{"formula": "Ba4CaCu3O9", "sg": "Pm-3n", "xc": "r²SCAN", "constant-volume heat capacity at 50 K [J/(mol K)]": 88, "constant-volume heat capacity at 100 K [J/(mol K)]": 207, "constant-volume heat capacity at 200 K [J/(mol K)]": 320, "constant-volume heat capacity at 298 K [J/(mol K)]": 364, "constant-volume heat capacity at 600 K [J/(mol K)]": 406, "constant-volume heat capacity at 1000 K [J/(mol K)]": 416}
{"formula": "B2 ScZn", "sg": "Pm-3m", "xc": "r²SCAN", "constant-volume heat capacity at 50 K [J/(mol K)]": 15.6, "constant-volume heat capacity at 100 K [J/(mol K)]": 33.4, "constant-volume heat capacity at 200 K [J/(mol K)]": 44.6, "constant-volume heat capacity at 298 K [J/(mol K)]": 47.4, "constant-volume heat capacity at 600 K [J/(mol K)]": 49.2, "constant-volume heat capacity at 1000 K [J/(mol K)]": 49.6}
{"formula": "In₄CdI₆", "sg": "P4/mnc, no. 128", "xc": "r2SCAN+rVV10", "constant-volume heat capacity at 50 K [J/(mol K)]": 211, "constant-volume heat capacity at 100 K [J/(mol K)]": 255, "constant-volume heat capacity at 200 K [J/(mol K)]": 270, "constant-volume heat capacity at 298 K [J/(mol K)]": 272, "constant-volume heat capacity at 600 K [J/(mol K)]": 274, "constant-volume heat capacity at 1000 K [J/(mol K)]": 274}
{"formula": "PtMgSr₃O₆", "sg": "R3̄c, no. 167", "xc": "r²SCAN", "constant-volume heat capacity at 50 K [J/(mol K)]": 36, "constant-volume heat capacity at 100 K [J/(mol K)]": 103, "constant-volume heat capacity at 200 K [J/(mol K)]": 186, "constant-volume heat capacity at 298 K [J/(mol K)]": 224, "constant-volume heat capacity at 600 K [J/(mol K)]": 260, "constant-volume heat capacity at 1000 K [J/(mol K)]": 268}
{"formula": "Ca3SeS2", "sg": "P-3m1", "xc": "r²SCAN", "constant-volume heat capacity at 50 K [J/(mol K)]": 30.0, "constant-volume heat capacity at 100 K [J/(mol K)]": 87.0, "constant-volume heat capacity at 200 K [J/(mol K)]": 128.4, "constant-volume heat capacity at 298 K [J/(mol K)]": 139.8, "constant-volume heat capacity at 600 K [J/(mol K)]": 147.0, "constant-volume heat capacity at 1000 K [J/(mol K)]": 148.8}
{"formula": "KCaN₃H₆", "sg": "P2₁/c, no. 14", "xc": "r²SCAN", "constant-volume heat capacity at 50 K [J/(mol K)]": 34, "constant-volume heat capacity at 100 K [J/(mol K)]": 78, "constant-volume heat capacity at 200 K [J/(mol K)]": 136, "constant-volume heat capacity at 298 K [J/(mol K)]": 164, "constant-volume heat capacity at 600 K [J/(mol K)]": 199, "constant-volume heat capacity at 1000 K [J/(mol K)]": 221}
{"formula": "C₅H₅ClCuN₂O₃", "sg": "C2/c, no. 15", "xc": "r2SCAN+rVV10", "constant-volume heat capacity at 50 K [J/(mol K)]": 41, "constant-volume heat capacity at 100 K [J/(mol K)]": 90, "constant-volume heat capacity at 200 K [J/(mol K)]": 151, "constant-volume heat capacity at 298 K [J/(mol K)]": 197, "constant-volume heat capacity at 600 K [J/(mol K)]": 292, "constant-volume heat capacity at 1000 K [J/(mol K)]": 348}
{"formula": "GaNi₂SeS₂", "sg": "P1, no. 1", "xc": "r²SCAN", "constant-volume heat capacity at 50 K [J/(mol K)]": 37.8, "constant-volume heat capacity at 100 K [J/(mol K)]": 80.4, "constant-volume heat capacity at 200 K [J/(mol K)]": 122.4, "constant-volume heat capacity at 298 K [J/(mol K)]": 135.6, "constant-volume heat capacity at 600 K [J/(mol K)]": 145.8, "constant-volume heat capacity at 1000 K [J/(mol K)]": 148.2}
{"formula": "silicon(IV) oxide (SiO₂)", "sg": "Cc, no. 9", "xc": "r²SCAN", "constant-volume heat capacity at 50 K [J/(mol K)]": 6.6, "constant-volume heat capacity at 100 K [J/(mol K)]": 16.2, "constant-volume heat capacity at 200 K [J/(mol K)]": 33.0, "constant-volume heat capacity at 298 K [J/(mol K)]": 44.1, "constant-volume heat capacity at 600 K [J/(mol K)]": 62.1, "constant-volume heat capacity at 1000 K [J/(mol K)]": 69.6, "experiment": "heat capacity = 44.43 J/(mol K) (powder, 294.9 K, low-temperature calorimetry)"}
{"formula": "Ag2Zn3F8", "sg": "C2/m", "xc": "r²SCAN", "constant-volume heat capacity at 50 K [J/(mol K)]": 83, "constant-volume heat capacity at 100 K [J/(mol K)]": 166, "constant-volume heat capacity at 200 K [J/(mol K)]": 256, "constant-volume heat capacity at 298 K [J/(mol K)]": 289, "constant-volume heat capacity at 600 K [J/(mol K)]": 315, "constant-volume heat capacity at 1000 K [J/(mol K)]": 321}
{"formula": "Nb₄SiSe₈", "sg": "R3m, no. 160", "xc": "r²SCAN", "constant-volume heat capacity at 50 K [J/(mol K)]": 83, "constant-volume heat capacity at 100 K [J/(mol K)]": 191, "constant-volume heat capacity at 200 K [J/(mol K)]": 276, "constant-volume heat capacity at 298 K [J/(mol K)]": 300, "constant-volume heat capacity at 600 K [J/(mol K)]": 318, "constant-volume heat capacity at 1000 K [J/(mol K)]": 322}
{"formula": "ordered Mg₀.₇₅Zn₀.₂₅Se", "sg": "P4̄3m, no. 215", "xc": "r2SCAN+rVV10", "constant-volume heat capacity at 50 K [J/(mol K)]": 14.8, "constant-volume heat capacity at 100 K [J/(mol K)]": 29.2, "constant-volume heat capacity at 200 K [J/(mol K)]": 42.2, "constant-volume heat capacity at 298 K [J/(mol K)]": 46.0, "constant-volume heat capacity at 600 K [J/(mol K)]": 48.8, "constant-volume heat capacity at 1000 K [J/(mol K)]": 49.6}